Electron affinity
- sodium: 53 kJ/mol
- thorium: 59 kJ/mol
- gallium: 29 kJ/mol
- lead: 34 kJ/mol